Simulation summary

| Crystal | Space group | System | Theory | Remark | Result | experimental value |
|---|---|---|---|---|---|---|
| ordered Mg0.75Zn0.25Pd | I4/mmm, #139 | - | DFT (r2SCAN) | - | real dielectric function ε1(633 nm) -8.6; optical dielectric constant (imaginary part, 633 nm) 8.9 | - |
| OsInGa2 | Pmn21 | - | evGW0 | - | theoretical electronic band gap 0.98 eV | - |
| hafnium zirconium vanadium selenide (Hf2ZrV2Se10) | C2/m, #12 | - | rVV10 | without LO-TO splitting | highest optical phonon frequency at Γ 245 cm^-1 | - |
| strontium tin phosphide (Sr5Sn2P6) | Pbam, #55 | - | AMSET without the carriers' screening of phonons (r2SCAN's bands fitted to HSE06's, with spin-orbit coupling) | - | hole mobility at 600 K (AMSET) 15 cm² V⁻¹ s⁻¹; p-type PF_max (AMSET, 600 K) 8.3 μW/(cm K²); p-type Seebeck coefficient S (10¹⁹ cm⁻³, 600 K, AMSET) 403 uV/K; peak p-type ZT at 600 K with an assumed lattice thermal conductivity 0.43; second-best-axis μp at 600 K computed with AMSET 4 cm² V⁻¹ s⁻¹; intrinsic hole–polar-phonon scattering rate at 600 K 167.6 per ps | - |
| bismuth gold oxide (Bi2AuO5) | P4/ncc, #130 | - | DFT (r2SCAN) | - | Bi-site Vzz -8.68 ×10²¹ V/m²; Bi quadrupolar coupling constant CQ (absolute value) 88.6 MHz; Bi NQR frequency ν_NQR (highest line) 14.4 MHz | - |
| scandium iron ruthenium silicide (ScFeRuSi2) | I-4m2, #119 | - | DFT (r2SCAN) | - | real dielectric function ε1(633 nm) 0.68; optical dielectric constant (imaginary part, 633 nm) 19 | - |
| rubidium magnesium oxide (Rb6MgO4) | P63mc, #186 | - | hybrid DFT (HSE06) | - | theoretical electronic band gap 2.63 eV | - |
| BaPd intermetallic | Cmcm, #63 | (0 1 0) surface plane, Ba termination above Pd | DFT (r2SCAN) | - | scalar surface stress ½ Tr f (positive if tensile) 0.8 N/m | - |
| emplectite BiCuS2 | - | excess electron self-trapped as a small polaron | r2SCAN+rVV10 | no self-trapped carrier was found | self-trapping energy 0.00 eV | - |
| strontium oxide (SrO2) | C2/c, #15 | +0.75% shear deformation between [010] and [001] | M06-SX | - | theoretical electronic band gap 5.57 eV | - |
| V4W3 intermetallic | I4/mmm, #139 | neutral Vac_{W} center (14-fold site), 35-atom supercell | hybrid DFT (HSE06) | - | D(E) averaged from about 0.4 eV below to about 0.4 eV above EF 0.876 states/eV per atom | - |
| calcium yttrium silver telluride (CaYAgTe3) | C2/m, #12 | - | hybrid DFT (HSE06) | - | theoretical electronic band gap 0.97 eV | - |
| CaIn2Bi2 intermetallic | Cmcm, #63 | - | r2SCAN+rVV10 | - | first-neighbor distance r(Bi–Bi) 3.23 Å; first-neighbor distance r(In–In) 3.23 Å; nearest-neighbour In–Bi distance 3.25 Å; nearest-neighbour Ca–Bi distance 3.30 Å | - |
| palladium nickel silicide (PdNiSi2) | Pmn21, #31 | - | hybrid DFT (HSE06) | - | theoretical electronic band gap 0.00 eV | - |
| yttrium palladium selenide (Y7Pd2Se2) | Imm2, #44 | - | DFT (r2SCAN) | - | net magnetization 0.15 μB/atom | - |
| Sr2Au3Al5 intermetallic | Ibam, #72 | - | DFT (r2SCAN) | - | imaginary part of the interband dielectric function at 0.5 eV 81; imaginary part of the interband dielectric function at 0.75 eV 42; imaginary part of the interband dielectric function at 1 eV 26; imaginary part of the interband dielectric function at 1.25 eV 20; imaginary part of the interband dielectric function at 1.5 eV 19; imaginary part of the interband dielectric function at 2 eV 16 | - |
| Zr5Nb2 | I4/mmm | - | DFT (r2SCAN) | - | imaginary part of the interband dielectric function at 0.5 eV 91; imaginary part of the interband dielectric function at 0.75 eV 59; imaginary part of the interband dielectric function at 1 eV 43; imaginary part of the interband dielectric function at 1.25 eV 28; imaginary part of the interband dielectric function at 1.5 eV 22; imaginary part of the interband dielectric function at 2 eV 15 | - |
| delafossite AgScO2 | R-3m | - | DFT (r2SCAN) | - | directional harmonic mean hole mass ⟨1/mh*⟩⁻¹ 0.723 m₀ | - |
| Rb3Tb2DyTe6 | C2/m | - | r2SCAN+rVV10 shifted to the HSE06 gap | - | n(589 nm, E ⊥ ab) 2.57; refractive index along the a axis at 589 nm 2.84; RI at 589 nm (along b) 2.84 | - |
| Pm-3m Sc3InN(111)/Pbcm TlF(001) Schottky contact | - | - | r2SCAN+rVV10 with HSE06 band edges | this method failed a lab check: a barrier's change between two metals on one substrate | electron barrier height 0.382 eV; hole barrier height 3.11 eV | - |
| C20H28MnNa2O26 | C2/m, #12 | - | r2SCAN+U+rVV10 | - | energy separation between the spin-up and spin-down valence band maxima 1.39 eV; energy of the other spin channel's band edge above the conduction band minimum 0.01 eV | - |
| C18H48Ge5 | R3, #146 | - | r2SCAN+rVV10 | - | average QTAIM charge of Ge 0.90 e; average QTAIM charge of C -0.27 e; average QTAIM charge of H 0.01 e | - |
| HgNpGeI6 | P312, #149 | - | r2SCAN+rVV10 | - | net magnetization 0.00 μB/atom | - |
| CaTiF6 | Fm-3m | holes | HSE06 + spin-orbit coupling | The holes are so heavy that they may hop rather than move in bands, which the calculation assumes | Seebeck coefficient at 900 K and a carrier concentration of 1e+18 cm⁻³ 904 uV/K; Seebeck coefficient at 900 K and a carrier concentration of 1e+19 cm⁻³ 706 uV/K; Seebeck coefficient at 900 K and a carrier concentration of 1e+20 cm⁻³ 508 uV/K; Seebeck coefficient at 900 K and a carrier concentration of 1e+21 cm⁻³ 308 uV/K | - |
| SnTaV2O8 | Cmmm | - | r2SCAN+U | - | unsigned on-site spin magnetic moment (V, w/ SOC) 1.25 Bohr magnetons; total spin magnetic moment with spin-orbit coupling 3.00 μB per formula unit | - |
| RhSn intermetallic | P213, #198 | at 4.5 GPa | DFT (PBEsol) | - | mean atomic volume 16.5 Å^3/atom | RhSn (P213) at ambient pressure: volume 16.92 Å³/atom (diffraction) |
| zirconium nickel rhodium boride (Zr2Ni2Rh4B) | I4/mmm, #139 | - | DFT (r2SCAN) | - | absorption cross section per unit volume of a small sphere in water from 400 to 700 nm 8.0 μm²/μm³; absorption cross section per unit volume of a small sphere in water from 700 to 1350 nm 2.7 μm²/μm³ | - |
| Y4PtGa12 intermetallic | Im-3m, #229 | - | DFT (r2SCAN) | - | Tc assuming an effective Coulomb repulsion μ* of 0.10 0.20 K; Tc assuming an effective Coulomb repulsion μ* of 0.16 0.00 K | - |
| Al2(CN2)3 | R-3c | electrons | r2SCAN + spin-orbit coupling | - | Seebeck coefficient at 300 K and a carrier concentration of 1e+18 cm⁻³ -496 uV/K; Seebeck coefficient at 300 K and a carrier concentration of 1e+19 cm⁻³ -301 uV/K; Seebeck coefficient at 300 K and a carrier concentration of 1e+20 cm⁻³ -126 uV/K; Seebeck coefficient at 300 K and a carrier concentration of 1e+21 cm⁻³ -36 uV/K | - |
| tetragonal tungsten bronze Ba3TiNb4O15 | - | - | DFT (r2SCAN) | - | m*h,∥c 1.2 m₀ | - |
| Pu2Br3F | C2/m, #12 | - | r2SCAN+U | - | energy above the ground-state hull 22 meV atom⁻¹; mass density 7.16 g/cm³ | - |
| zinc indium gallium oxide (ZnInGaO4) | R3m, #160 | Bi_{Ga} center | r2SCAN with HSE06 band edges | further charges may be stable | no. of unpaired electrons for defect charge +2 0.00; no. of unpaired electrons for defect charge +1 1; no. of unpaired electrons for defect charge 0 0.00 | - |